Simulation summary

* zinc-blende CdTe (F-43m): DFT-PBEsol ν (Hill average) 0.348, aggregate compressional wave velocity VP 3.215 km s⁻¹, polycrystalline shear wave velocity 1.552 km s⁻¹, Debye temperature (elastic) 160.0 K [experiment: Poisson's ratio = 0.4, longitudinal speed of sound = 3.4 km/s (zincblende, 300 K), transverse speed of sound = 1.7 km/s (zincblende, 300 K), Debye temperature = 162 K (cubic, 300 K)]
* Gd2Ir6Be11 (R-3m): DFT-r2SCAN crystallographic density Dx 11.30 g/cm^3, cohesive energy Ec 5.41 eV per atom, total DOS at the Fermi energy 0.13 per eV per atom
* Th2UAl4 (Immm): DFT-r2SCAN max. atomic moment 2.67 Bohr magnetons, Js 0.08 T, Fermi-level spin polarization magnitude 1 %, energy change from FM to the most stable non-FM ordering -63 meV per magnetic atom
* Hf2ZrSe6 (P-31m), isolated sheet, 1L: MACE-MPA-0+D3(BJ) (machine-learned potential) energy of cleavage 0.43 J/m2
* NaZnBi (P4/nmm): DFT-r2SCAN crystallographic density Dx 6.38 g/cm^3, cohesive energy Ec 1.89 eV per atom, total DOS at the Fermi energy 0.12 per eV per atom
* TiTaSe4 (Cm): r2SCAN+rVV10 crystallographic density Dx 6.72 g/cm^3, energy relative to the most stable decomposition products 76 meV per atom, cohesive energy Ec 5.06 eV per atom, total DOS at the Fermi energy 0.17 per eV per atom
* β-sodium thioantimonate: AFQMC on the volume (against r2SCAN+rVV10) relative AFQMC correction to the equilibrium volume 0.6 %
* hcp scandium (P63/mmc): DFT-PBEsol unit-cell parameter a 3.278 angstrom, unit-cell parameter c 5.084 angstrom, crystallographic density Dx 3.156 g/cm^3, mean nearest-neighbor separation 3.169 angstrom, shortest Sc–X distance (X in the first shell) 3.169 angstrom, maximum distance from Sc to its first-shell neighbors 3.278 angstrom [experiment: a = 3.308, c = 5.265 Å (hcp, 293 K), density = 3.02 g/cm³ (293 K)]
* MnNi6Ge6 (P6/mmm): DFT-r2SCAN max. atomic moment 3.80 Bohr magnetons, Js 0.00 T, Fermi-level spin polarization magnitude 0.0 %, energy change from FM to the most stable non-FM ordering -68.5 meV per magnetic atom
* Cs2Si2Se5 (C2/c): DFT-HSE06 calculated Eg 2.98 eV
* 400 nm thick Ga21In15N36 with a doping level of 1E17/cm³ and containing Li-O centers: VASP (PBE+U) open-circuit potential 1.34 V
* MgS2 (Pnnm): DFT-r2SCAN enthalpy of formation -1.07 eV per atom
* AcTeBr (P21/c): r2SCAN with independent particles and HSE06's gap, where absorption reaches 1 per μm (remark: by direct transitions alone, 0.05 eV above the indirect gap) absorption onset (α = 1 μm⁻¹) 2.94 eV
* half-Heusler TiNiSb: DFT-r2SCAN solar absorptance αs (flat surface) 57 %, light transmittance τv of a layer of thickness 10 nm under daylight illumination 23 %
* Lu2CdS4 (Fd-3m): DFT-r2SCAN volume 24.2 Å³ per atom [experiment: volume = 23.41 Å³/atom (diffraction)]
* LiTlMoO4 (Cm): DFT-r2SCAN calculated minimum direct energy gap 4.27 eV